Within r2SCAN+rVV10, trirutile Bi2MgO6 is found to have a volume of 12.6 Å³ per atom.

TiMo2 in I4/mmm was studied in DFT (r2SCAN), where its volume equals 15.7 Å³ per atom.

TaAu5 in No. 123 was studied in DFT (r2SCAN), where its volume equals 17.5 Å³ per atom.

SnGeSi4 in No. 156 was studied in DFT (r2SCAN), where its volume equals 22.8 Å³ per atom.

Rb3ReF8 in No. 186 was studied in DFT (r2SCAN), where its volume equals 17.2 Å³ per atom.

MnPd2 in No. 62 was studied in DFT (r2SCAN), where its volume equals 14.8 Å³ per atom.

Within DFT (r2SCAN), SrPd3Ga4 in P4/mmm is found to have a volume of 19.2 Å³ per atom.

Within r2SCAN-L, CaPtZnAl2 in No. 107 is found to have a volume of 19.0 Å³ per atom.

Within DFT (r2SCAN), Ba2IrCu in R3m (+0.75% biaxial strain in the (0001) plane) is found to have a volume of 35.8 Å³ per atom.

RbAcAu2Sb2 in P-3m1 was studied in r2SCAN+rVV10, where its volume equals 31.0 Å³ per atom.

Within rev-vdW-DF2, La4MoSeS2Te8 in No. 8 is found to have a volume of 29.4 Å³ per atom.

CsHF in No. 12 (+1.5% uniaxial strain along [100]) was studied in vdW-DF3-opt1, where its volume equals 21.8 Å³ per atom.

Within DFT-PBEsol, YbPtPb2 in No. 123 is found to have a volume of 22.5 Å³ per atom.

LaNi2Si in No. 63 was studied in DFT (r2SCAN), where its volume equals 17.2 Å³ per atom. Experimentally, LaNi2Si (R-3m) has a volume of 17.63 Å³/atom (293 K, diffraction).

SrPa2Se5 in I4/mcm was studied in r2SCAN+rVV10, where its volume equals 25.7 Å³ per atom.

Within DFT (r2SCAN), VNiH3 in No. 63 (no spin) is found to have a volume of 6.5 Å³ per atom.

Within r2SCAN+rVV10, Pt3InAs5 in No. 147 is found to have a volume of 18.8 Å³ per atom.

Within hybrid DFT (HSE06), SrReF6 in R-3m is found to have a volume of 13.9 Å³ per atom.

Ba2SeO5 in No. 62 was studied in HSE06+D3, where its volume equals 15.0 Å³ per atom.

Within GFN1-xTB (tight binding), In2Ga4AlP7 in No. 160 is found to have a volume of 23.1 Å³ per atom.

Within DFT (r2SCAN), Sc4Pt7Ge6 in No. 229 is found to have a volume of 16.7 Å³ per atom.

Ga4Al3N4As3 in No. 44 was studied in hybrid DFT (HSE06), where its volume equals 15.0 Å³ per atom.

Os2Si3 in P-4c2 was studied in DFT (r2SCAN), where its volume equals 14.0 Å³ per atom. Measurements on Os2Si3 (P-4c2) find a volume of 13.75 Å³/atom (diffraction).

BaCu2SnS4 in No. 23 (at 2 GPa) was studied in DFT-PBEsol, where its volume equals 21.9 Å³ per atom.